Computed values

hybrid DFT (HSE06) run on Cd3O2Cl2 in P21/c finished: calculated band gap = 2.6 eV
DFT (r2SCAN) run on CuLa3Sn2 in Pnma finished: field gradient Vzz (Cu) = 5.96 ×10²¹ V/m², field gradient's asymmetry (Cu) = 0.04, quadrupole coupling size (Cu) = 31.7 MHz, highest NQR line (Cu) = 15.9 MHz
HISS+SOC run on LiLa2TaO6 in R-3, (11-20) surface, 11.3 Å film (remark: doubtful: the cells may differ in a second way, such as a distortion that only some of them made, so their differences needn't come from the stated change) finished: surface ionization energy = 8.0 eV
r2SCAN+U run on CaO10V4 in Pmm2, neutral vacancy on the O sublattice, at (0, 0.35, 0.89), Wyckoff 2g, in the O-rich regime finished: change of net moment = 2 μB
DFT (r2SCAN) run on GeNaO4Tb in Pnma, 300 K finished: lattice thermal conductivity within one 100 nm grain (a) = 2.4 W/(m K), lattice thermal conductivity within one 100 nm grain (b) = 3.7 W/(m K), lattice thermal conductivity within one 100 nm grain (c) = 2.6 W/(m K)
DFT (r2SCAN) run on Ba3SrPt2O9 in P-3m1 (remark: metallic, and in good metals electrons carry most of the heat) finished: bulk over shear modulus = 2.12, longitudinal sound speed = 5.01 km/s, transverse sound speed = 2.70 km/s, mean sound speed = 3.01 km/s, Debye temperature = 365 K, minimum lattice thermal conductivity = 0.96 W/(m K)
DFT (r2SCAN) run on ORuZr6 in P-1 finished: elastic constant (C44) = 70.6 GPa, elastic constant (C55) = 69.2 GPa, elastic constant (C66) = 43.4 GPa, elastic constant (C14) = 1.0 GPa, elastic constant (C15) = -9.2 GPa, elastic constant (C16) = 8.4 GPa
DFT (r2SCAN) run on F6In3Tb (21-31) in R3 (remark: perhaps lowered by a distortion) finished: surface energy = 0.1 J/m2
DFT (r2SCAN) run on Nb5Ru6Sb in Immm finished: electrons per atom (filled shells, Nb 4d) = 4.0, band centre from the Fermi level (filled shells, Nb 4d) = -2.74 eV, electrons per atom (filled shells, Ru 4d) = 7.3, band centre from the Fermi level (filled shells, Ru 4d) = -2.74 eV, electrons per atom (filled shells, Sb 5s) = 1.4, band centre from the Fermi level (filled shells, Sb 5s) = -11.13 eV
DFT (r2SCAN) run on In2Pd8Zr in C2/m finished: states at the Fermi level = 0.45 per eV per atom
optB86b-vdW run on sphalerite TeZn finished: volume = 29 Å³/atom; vs expt.: volume 28.22 Å³/atom (diffraction)
r2SCAN+SOC run on F6GeSn2 in P-1, electron carriers finished: Seebeck coefficient at 300 K (doping 1e+18 per cm³) = -528 μV/K, Seebeck coefficient at 300 K (doping 1e+19 per cm³) = -332 μV/K, Seebeck coefficient at 300 K (doping 1e+20 per cm³) = -152 μV/K, Seebeck coefficient at 300 K (doping 1e+21 per cm³) = -50 μV/K
DFT (r2SCAN) run on Ge2NiRh4 in R-3m finished: absorption of a small sphere in water (400 to 700 nm) = 15 μm²/μm³, absorption of a small sphere in water (700 to 1350 nm) = 4.5 μm²/μm³
DFT (r2SCAN) run on AgCeF6Rb in P312 finished: gap slope with pressure = -57.7 meV/GPa, calculated gap slope with log volume = 1.03 eV, calculated least direct gap slope with log volume = 1.00 eV, hydrostatic bulk modulus = 17.8 GPa
DFT (r2SCAN) run on AlBa2O6Ta in R-3m finished: electron density of states mass = 0.99 m_e, effective density of conduction states at 300 K = 2.5e+19 per cm³, distance to the next conduction band = 0.26 eV, hole mass = 3.2 m_e, hole density of states mass = 3.0 m_e, effective density of valence states at 300 K = 1.3e+20 per cm³
BLYP run on CoIO6Sr in P312 finished: mean electron effective mass = 1.44 m_e
r2SCAN+rVV10 with HSE06 band edges run on HfS2 in R-3m, Sc on Hf's site finished: transition level above valence band (0/-1) = 0.03 eV
r2SCAN+U run on MnVO3 in P-1, at 300 K finished: cubic forces at classical thermal displacements percent of harmonic = 16, four phonon percent of heat carrying phonons scattering = 6, tunnelling percent of conductivity = 5
DFT (r2SCAN) run on NdBiO4 in P2/c (remark: 4f levels left out) finished: energy above hull = 6 meV/atom, density = 8.10 g/cm³, formation energy with spin-orbit coupling = -2.073 eV/atom
DFT (r2SCAN) run on CaO5Sn2 (110) in P-1, O termination above 2 O finished: filled surface states above valence top = 0.69 eV, tensile surface stress averaged over directions = 3.9 N/m
r2SCAN+SOC run on Co2Mn in Fd-3m finished: spin magnetisation = 2.37 T
DFT (r2SCAN) run on AgSn6Sr2 in Amm2 finished: formation energy = -0.4 eV/atom
DFT (r2SCAN) run on CaPd3Sb2 in C2/m finished: calculated band gap with spin-orbit coupling = 0.00 eV
hybrid DFT (HSE06) run on CaPb2As2 in R-3m finished: calculated band gap with spin-orbit coupling = 0.08 eV